Calculated properties

HSE06+D3 gives Sb2Se2S (space group #62) a calculated direct band gap of 1.35 eV, a crystal density of 5.78 g/cc and a decomposition energy (negative if stable) of 8 meV per atom. As measured, Sb2Se2S (alloy, Pnma) has a band gap of 1.25 eV (nanostructure, optical absorption).
GGA-PBEsol predicts that Ba2NF (space group #166) (at 4 GPa) (remark: doubtful) has an ε(0) of 255.
r2SCAN+U+rVV10 predicts that RbSrFe2Br8 (space group #1) has an E_hull of 54 meV per atom and a crystal density of 3.80 g/cc.
r2SCAN+rVV10 predicts that KNaReCl6 (space group #163) has an electric field gradient (EFG) Vzz at chlorine nuclei of 15.3 ×10²¹ V/m², an asymmetry parameter of the electric field gradient at Cl of 0.13, an absolute value of the nuclear quadrupole coupling constant of chlorine of 30.1 MHz and a highest Cl NQR frequency of 15.1 MHz.